Simulation summary

Within r2SCAN+U, CoNaO$_6$SmW in #4 is found to have a net non-4f magnetic moment of 0.00 μB per formula unit.

Within r2SCAN, AlLaNPd in #129 is found to have a ΔE$_f$ of -1.2 eV per atom.

Ge$_2$Ir$_2$Sr in #139 was studied in PBEsol + SOC, where its electron–phonon coupling constant λ equals 0.23, its percentage of the electron-phonon coupling constant λ from the three lowest branches equals 42 %, its T$_c$ equals 0.00 K, its T$_c$^aniso equals 0.00 K, its γ (with electron-phonon mass enhancement) equals 3.8 mJ/(K² mol of formula units) and its Fermi-level density of states g(E$_F$) summed over spin equals 0.26 per eV per atom.

Within r2SCAN+rVV10, Ac$_2$CoSi in #187 (remark: the magnetic order is undecided) is found to have a largest local moment of 1.04 μ_B, a saturation magnetization of 0.00 T, a magnitude of the spin polarization at the Fermi level of 0.00 % and a lowest energy among non-FM spin configurations, referenced to FM of -3 meV per magnetic atom.

Within r2SCAN + SOC, I$_3$N$_2$PSr$_6$ in #12 is found to have a spin splitting ΔE$_{VB}$ of 0.00 meV, a linear spin-splitting coefficient for holes of 0.00 eV Å, a spin-splitting energy ΔE (CB) of 0.00 meV and a conduction-band spin-splitting coefficient α of 0.00 eV Å.

ZrO$_2$(111) [Fm$\bar{3}$m] contacted by ScS(100) [Fm$\bar{3}$m] was studied in r2SCAN+rVV10 with HSE06 band edges (remark: this method failed a lab check: a barrier's change between two metals on one substrate), where its barrier height Φ$_{Bn}$ equals 0.490 eV and its barrier height Φ$_{Bp}$ equals 4.51 eV.

Within r2SCAN, AgCl$_4$Cu$_3$ in #121 is found to have a m$_h$* (ab plane) of 2.0 m₀ and a hole eff. mass (c direction) of 2.3 m₀.

Within r2SCAN shifted to the HSE06 gap, Mg$_4$O$_9$Sb$_2$ in #165 is found to have a threshold energy for direct absorption of 1 per micrometer of 4.90 eV, a computed blueshift of the absorption onset from the bandgap of 0.07 eV, a threshold energy for direct absorption of 10 per micrometer of 5.46 eV, an α$_{direct}$ at λ = 589 nm of 0.00 per μm and an ideal solar cell efficiency η (thickness L = 0.5 μm, direct absorption) of 0.0 %.

Within r2SCAN, As$_3$MnS$_6$Tl in #159 (temperature: 300 K) is found to have a lattice contribution to the thermal conductivity parallel to a of 0.27 W/m·K, a lattice contribution to the b-axis thermal conductivity of 0.27 W/m·K and a lattice thermal conductivity κ$_l$ in the c direction of 2.0 W/m·K.

WTeSe in P-3m1 (at 600 K) was studied in r2SCAN+rVV10, where its heat-carrier mean free path (median) equals 57 nm, its median group velocity of heat-carrying phonons equals 2.2 km s⁻¹ and its median lifetime of heat-carrying phonons equals 23 ps.

a (0001)-oriented C$_2$CrSc surface in #194 was studied in r2SCAN, where its surface energy equals 2.6 J/m².

Within r2SCAN, Al$_2$Ru$_3$Sc in #65 is found to have a L* (CIELAB colour) of 69, a CIELAB a* (+ red, − green) of 5 and a metric chroma C*$_{ab}$ of 5.

Hf$_5$Sb$_4$ in #87 was studied in r2SCAN, where its shear modulus G equals 21 GPa and its Young's modulus equals 56 GPa.

NaClO4·2H2O in P-1 was studied in r2SCAN+rVV10, where its exfoliation energy normalised by in-plane area equals 18.1 meV/Å², its E$_{exfol}$/atom equals 29 meV/atom, its rigid-layer exfoliation energy equals 24.2 meV/Å² and its single-layer ionisation potential equals 8.16 eV.

Within r2SCAN+U, CoCs$_2$LiO$_4$ in #70 is found to have a magnetic moment per atom of 0.0 Bohr magnetons per atom.

Ag$_2$AuCu in #129 was studied in r2SCAN, where its g(E$_F$) equals 0.27 per eV per atom.

Within HSE06, ClNiO in #59 is found to have a computed band gap in one spin channel of 3.56 eV.

BaCuOsO6 in C2 was studied in r2SCAN shifted to the HSE06 gap, where its computed blueshift of the absorption onset from the bandgap equals 0.00 eV, its threshold energy for direct absorption of 10 per micrometer equals 1.51 eV, its α$_{direct}$ at λ = 589 nm equals 11 per μm and its ideal solar cell efficiency η (thickness L = 0.5 μm, direct absorption) equals 33.6 %.

Ge$_6$Pd$_7$Sc$_4$ in #229 was studied in r2SCAN, where its L* (CIELAB colour) equals 76, its CIELAB a* (+ red, − green) equals 4, its colour coordinate b* equals 8 and its metric chroma C*$_{ab}$ equals 9.

Within PBEsol, GaNi$_5$Si in #123 is found to have a mean atomic volume of 11 A^3/atom.

Within HSE06, AgLiCdSiSeS3 in P1 is found to have a strong optical absorption onset E$_{onset}$ at 10 μm⁻¹ of 4.053 eV, a reflectance (589 nm) of 15.77 %, an index of refraction at 589 nm of 2.317, an imaginary part of the refractive index at 589 nm of 0.000, an index of refraction at 193 nm of 2.417 and an imaginary part of the refractive index at 193 nm of 1.284.

a (101)-oriented Cu$_2$O$_5$S$_2$Sc$_2$Sr$_3$ surface in #139 (outermost layer a half-occupied layer of Sr, subsurface O, from the bulk band edges) was studied in r2SCAN, where its E$_{vac}$ − E$_{VBM}$ equals 3.1 eV.

Ti3Ge in I-4 was studied in PBEsol+DMFT at 600 K with a fixed double counting, paramagnetic, where its energy gap from paramagnetic DMFT equals 0.0 eV, its correlation-induced mass enhancement calculated with DMFT equals 1.23, its coefficient of the T-linear electronic heat capacity per formula unit in DMFT equals 14.2 mJ/(mol K²), its largest DMFT instantaneous on-site magnetic moment (z component) equals 1.67 μ_B and its largest screened local moment along one axis from paramagnetic DMFT equals 0.20 μ_B.

Within r2SCAN with HSE06 band edges, S vacancy in CuScHfS4 in Imma (site 8i at 0.24 0.25 0.01) (remark: further charges may be stable) is found to have an ε(2+/+) − E$_v$ of 0.87 eV, an E$_c$ − ε(2+/+) of 0.03 eV, an ε(+/0) − E$_v$ of 0.89 eV and a donor ionization energy (+/0) of 0.01 eV.

Ag$_2$AuMn in #119 was studied in r2SCAN, where its g(E$_F$) equals 0.33 per eV per atom.

Within r2SCAN0, K2HoF5 in Pnma is found to have an electronic contribution to the dielectric constant of 2.02, a lowest optical phonon frequency ω$_{opt}$(Γ) of 55 cm^-1 and a highest optical phonon frequency for q → 0 including the nonanalytic term of 469 cm^-1.

Au$_2$BaSe$_4$Si in #23 was studied in r2SCAN+rVV10 (remark: without LO-TO splitting), where its ω$_{max}$(Γ) equals 414 cm^-1.

Within PET-OMAD-S (machine-learned potential), W3Ta8Mo in Immm (at 4 GPa) is found to have a lowest optical phonon frequency at Γ (imaginary shown as negative) of 85.10 cm^-1.

Within PBEsol, Al$_3$PSb$_2$ in #156 is found to have a lowest optical phonon frequency at Γ (imaginary shown as negative) of 33.14 cm^-1.

Within HSE06, Pt2InSe3 in P-3m1 is found to have a computed E$_g$ of 0.0 eV.

Within HSE06+D3, 1T-hafnium disulfide in #164 (uniaxial [0001] strain of +2%, laterally clamped) is found to have a computed E$_g$ of 2.0 eV. Experiment gives unstrained HfS2 (1T, CdI2-type, P-3m1) a band gap of 1.99 eV (300 K, optical absorption).

AuBa$_2$NRh in #123 was studied in r2SCAN+rVV10 (remark: metallic, and in good metals electrons carry most of the heat), where its ratio of bulk modulus to shear modulus equals 2.23, its speed of longitudinal sound waves equals 3.72 km s⁻¹, its sound velocity v$_T$ (shear mode) equals 1.97 km s⁻¹, its average speed of sound equals 2.20 km s⁻¹, its Debye temperature T$_D$ equals 226 K and its minimal lattice thermal conductivity (k$_{min}$) equals 0.51 W/m·K.